Simulation summary

* wurtzite-derived Zn3MoN4, p-type conduction: r2SCAN+SOC maximum PF/τ at 300 K 8.0 ×10¹⁰ W/(m K² s), maximum PF/τ at 600 K 20 ×10¹⁰ W/(m K² s), maximum PF/τ at 900 K 28 ×10¹⁰ W/(m K² s)
* LaRh2GaSb [P4/nmm]: r2SCAN meta-GGA CIELAB lightness 75, color coordinate a* -2, CIE b* 2, CIELAB chroma C* 3
* rhombohedral Ba8SrSb6 (barium strontium antimonide) [R-3, no. 148]: r2SCAN and r2SCAN+rVV10 clamped-ion dielectric permittivity ε(∞) 8.62, ionic dielectric constant 8.71, index of refraction 2.94, birefringence 0.080, reflectivity below the band gap 0.242, electronic polarizability 112 Å³ per formula unit
* monoclinic C10H8CoN2S2 [C2/c, no. 15]: r2SCAN+rVV10 shifted to the HSE06 gap refractive index at 18° from [001] at a wavelength of 589 nm 1.78, refractive index along the b axis at 589 nm 2.04, index of refraction at 27° to the a-axis for a wavelength of 589 nm 2.09
* rhombohedral SnGeO3 [R-3, no. 148]: r2SCAN meta-GGA calculated bandgap 2.3 eV
* triclinic La3MnW5ReO24 [P1, no. 1]: r2SCAN meta-GGA D_calc 6.51 g/cm^3, decomposition energy (negative if stable) 40 meV/atom, energy of cohesion 6.45 eV per atom
* cubic Cu2O (copper oxide) [Pn-3m, no. 224], Zn-for-Cu substitution complexed with a Zn-for-Cu substitution: HSE06 hybrid DFT (remark: shallow levels aren't counted) maximum stable charge 2 e
* Gd2Ir2Be [Immm]: r2SCAN meta-GGA per-atom electron population of the occupied Gd(5d) states 2.1, occupied Gd 5d band center relative to the Fermi level -2.71 eV, per-atom electron population of the occupied Gd(4f) states 7.1, occupied Gd 4f band center relative to the Fermi level -5.00 eV, per-atom electron population of the occupied Ir(5d) states 8.0, occupied Ir 5d band center relative to the Fermi level -2.72 eV
* hexagonal MnNiGe: r2SCAN meta-GGA imaginary part of the interband dielectric function at 3 eV 15, imaginary part of the interband dielectric function at 5 eV 11
* tetragonal Na5Pr4Si4O16F [I-4, no. 82]: r2SCAN meta-GGA (remark: without LO-TO splitting) highest optical phonon frequency at Γ 957 cm-1
* ML InSe/As(01-12) interface: r2SCAN+rVV10 work of adhesion W_adh for rigid separation 0.287 J/m2, interfacial separation d_int 3.33 Å, contact work function 4.444 eV, vacuum level (VL) shift due to the added sheet 0.040 eV
* Sc3N2 [P-3m1], neutral H interstitial, 35-atom cell: HSE06 hybrid DFT DOS within ~0.4 eV of EF 0.330 states/eV per atom
* monoclinic CrVS3 (chromium vanadium sulfide) [P2_1/m, no. 11], evaluated at temperature T = 300 K: r2SCAN meta-GGA median vg (heat carriers, highest-κ direction) 2.5 km s⁻¹, median τph (heat carriers, highest-κ direction) 13 ps
* MgHSe [C2/m]: r2SCAN+rVV10 ΔE_hull 93 meV/atom, energy of cohesion 3.17 eV per atom, D_calc 2.64 g/cm^3
* amorphous Co68B22C10: r2SCAN meta-GGA (remark: a learned potential made the glass) phonon heat capacity Cv(500 K) in the harmonic approximation 0.528 J g⁻¹ K⁻¹, phonon heat capacity Cv(600 K) in the harmonic approximation 0.540 J g⁻¹ K⁻¹
* hexagonal YNi3AuB (yttrium nickel gold boride) [P6/mmm, no. 191]: r2SCAN meta-GGA imaginary part of the interband dielectric function at 3 eV 11, imaginary part of the interband dielectric function at 5 eV 5.9
* cubic GaN(100) on top of BP(100), fit 2: r2SCAN+rVV10 with dielectric-dependent hybrid r2SCAN band edges (remark: this method missed its lab check) conduction band step from BP to GaN -0.75 eV
* Pb2MnWO6 [C2/m]: TASK net magnetization 0.5 μB/atom
* Bi(TeO3)F [Pca21]: r2SCAN meta-GGA effective mass of holes in the c direction 2.2 m0, mh* along b 4.4 m0, a-axis hole mass mh,a 7.0 m0
* TiNbIr2 [P4/mmm], (100) surface, ending in half a plane of Ir over TiNb: r2SCAN meta-GGA Δz of surface Ir (positive away from the slab center) -0.25 Å
* CaRhPtGa2 [I-4m2]: r2SCAN meta-GGA mean Bader charge on calcium atoms 1.44 e, mean Bader charge on rhodium atoms -0.65 e, mean Bader charge on platinum atoms -1.11 e, mean Bader charge on gallium atoms 0.16 e
* rhombohedral Sr2Ca(BO3)2 [R-3m, no. 166]: r2SCAN shifted to the HSE06 gap refractive index n (λ → ∞) 1.71, clamped-ion dielectric permittivity ε(∞) 2.92, 589 nm refractive index 1.73, double refraction at long wavelengths 0.059, Δn(589 nm) 0.062, Abbe number Vd 58
* tetragonal RbSn2Br5 (rubidium tin bromide) [I4/mcm, no. 140], geometry optimized at the r²SCAN+rVV10 level: evGW0 calculated bandgap 4.1 eV [measured: optical gap = 3.2 eV (powder, optical spectroscopy)]
* tetragonal LiGa2Ge2 (lithium gallium germanide) [I-42d, no. 122]: r2SCAN meta-GGA V/N 20 Å^3/atom